compound; space group; case; theory; remark; result; experiment
Cs2KTiF6; #139; -; DFT-HSE06; -; "highest magnetic moment on any atom 0.71 Bohr magnetons; magnetization 0.06 T; E(lowest non-FM order) − E(FM) 0.0 meV per magnetic atom"; -
In2SnI4; Pbam; -; r²SCAN+rVV10; -; formation enthalpy -0.49 eV atom⁻¹; -
CsHSO4; P21; -; r²SCAN+rVV10; -; "density 3.48 g/cm^3; E_compound − E_competing phases -16 meV atom⁻¹; cohesive energy of the solid 4.23 eV atom⁻¹"; CsHSO4 (P21/c): density = 3.352 g/cm³ (289 K)
Mo3Zn; #223; -; anisotropic Eliashberg theory in PBEsol; -; superconducting critical temperature Tc (anisotropic Migdal–Eliashberg) 6.1 K; -
BaAu2S2; I4/mmm; -; DFT-PBEsol; without LO-TO splitting; highest optical phonon frequency at Γ 237 1/cm; -
ordered In0.5Sc0.5N; #115; -; PBEsol on HSE06 bands with spin–orbit coupling; -; "spherically averaged electron mobility μn (300 K) 600.0 cm²/Vs; μe in the basal plane at 300 K 651.3 cm²/Vs; electron mobility parallel to c at 300 K 497.5 cm²/Vs; μh (300 K, directional average) 44.01 cm²/Vs; basal-plane hole mobility at 300 K 41.01 cm²/Vs; hole mobility along the c axis at 300 K 50.02 cm²/Vs"; -
KBaMgF5; P4/nmm; -; an optimally tuned hybrid with spin-orbit coupling; -; calculated bandgap energy 11.03 eV; -
Na2Cd2O3; #216; -; r²SCAN+U; -; total magnetic moment per atom 0.00 μB/atom; -
CsPdH3; P63/mmc; -; HSE06 with spin-orbit coupling; -; "bandgap calculated using HSE06 with SOC 0.00 eV; topologically nontrivial band gap calculated with HSE06 0.00 eV"; -
fluorite-type CoSi2; -; -3% uniaxial strain along [001]; DFT-PBEsol; -; electrical resistivity at 300 K 9.2 μΩ·cm; unstrained CoSi2 (Fm-3m): resistivity = 15 μΩ cm (single crystal, 298 K, high residual resistivity from defects)
Hg7Ga11Ge7P25; #1; -; DFT-r2SCAN; -; "density 5.37 g/cm^3; E_compound − E_competing phases 24 meV atom⁻¹; cohesive energy of the solid 3.14 eV atom⁻¹"; -
KScTe2; #166; -; DFT-PBEsol; -; bulk modulus 33 GPa; -
LiScTe2; #164; -; r²SCAN+rVV10; -; cell volume per atom 25.5 Å3/atom; -
NaCl-type BaSe; -; at 6 GPa; DFT-PBEsol; -; cell volume per atom 31.3 Å3/atom; BaSe (Fm-3m) at ambient pressure: volume = 35.94 Å³/atom (diffraction)
MgO; #136; -; DFT-r2SCAN; -; calculated direct band gap 4.181 eV; MgO (Fm-3m): band gap = 7.8 eV
ordered W0.5Mo0.5O3; -; 2D sheet, -1% biaxial strain in its plane; rVV10; doubtful; electron affinity χ 7.68 eV; -